Computed values

MgPtPdGe in F-43m by PET-OMAD-S (machine-learned potential) -> elastic constant C11 134.8 GPa, elastic constant C12 137.1 GPa, elastic constant C44 46.22 GPa
rhombohedral antimony tritelluride by AM05 (remark: from a calculation that gave no moduli) -> elastic constant C11 58.7 GPa, elastic constant C12 13.8 GPa, elastic constant C13 2.3 GPa, elastic constant C33 -0.1 GPa, elastic constant C44 5.0 GPa, elastic constant C66 22.5 GPa
HfGaIr2 in Fm-3m by CHGNet 0.3.0 (machine-learned potential) (remark: doubtful: the cell is unstable against strain in DFT) -> elastic constant C11 187.6 GPa, elastic constant C12 214.4 GPa, elastic constant C44 -473.1 GPa
tetragonal sodium tetrahydroborate in P42/nmc by MS2 (remark: in the model cell's axes, which needn't be the real crystal's) -> elastic constant C11 43.0 GPa, elastic constant C12 7.0 GPa, elastic constant C13 12.8 GPa, elastic constant C33 48.6 GPa, elastic constant C44 8.7 GPa, elastic constant C66 8.5 GPa
Sn5C4O in R-3m by SevenNet-l3i5 (machine-learned potential) -> elastic constant C11 205.7 GPa, elastic constant C12 117.3 GPa, elastic constant C13 94.78 GPa, elastic constant C33 243.6 GPa, elastic constant C44 -409.3 GPa
Pd3Au2AgIn2 in R3m by SevenNet-0 (machine-learned potential) -> elastic constant C11 163.1 GPa, elastic constant C12 118.0 GPa, elastic constant C13 101.0 GPa, elastic constant C33 176.5 GPa, elastic constant C44 8.51 GPa
rock-salt CrN in Fm-3m by AM05 (remark: in the listed cell's axes, as a mean over any domains of the calculated R-3m structure) -> elastic constant C11 608 GPa, elastic constant C12 120 GPa, elastic constant C13 120 GPa, elastic constant C33 608 GPa, elastic constant C44 149 GPa, elastic constant C66 149 GPa [measured: CrN (Fm-3m): C11 540 GPa (film, X-ray diffraction strain analysis of a polycrystalline coating)]
K2NaSbO4 in I-4 by DFT-LDA -> elastic constant C11 95.98 GPa, elastic constant C12 22.66 GPa, elastic constant C13 34.17 GPa, elastic constant C33 40.82 GPa, elastic constant C44 7.84 GPa
Ta3Co2 in I4/mmm by EAM (force field) -> elastic constant C11 143.7 GPa, elastic constant C12 143.8 GPa, elastic constant C13 138.2 GPa, elastic constant C33 219.5 GPa, elastic constant C44 57.90 GPa
MgFe2O4 in Imma by BLYP (remark: in the model cell's axes, which needn't be the real crystal's) -> elastic constant C11 242 GPa, elastic constant C12 83.5 GPa, elastic constant C13 103 GPa, elastic constant C33 219 GPa, elastic constant C44 88.8 GPa, elastic constant C66 51.4 GPa
BaMn2O8 in P-3m1 by PET-OMat-S+D3(BJ) (machine-learned potential) -> elastic constant C11 44.49 GPa, elastic constant C12 24.57 GPa, elastic constant C13 19.40 GPa, elastic constant C33 19.45 GPa, elastic constant C44 -24.46 GPa
NiCdC6N6 in Fm-3m by MACE-MPA-0 (machine-learned potential) -> elastic constant C11 54.97 GPa, elastic constant C12 22.89 GPa, elastic constant C44 -3.32 GPa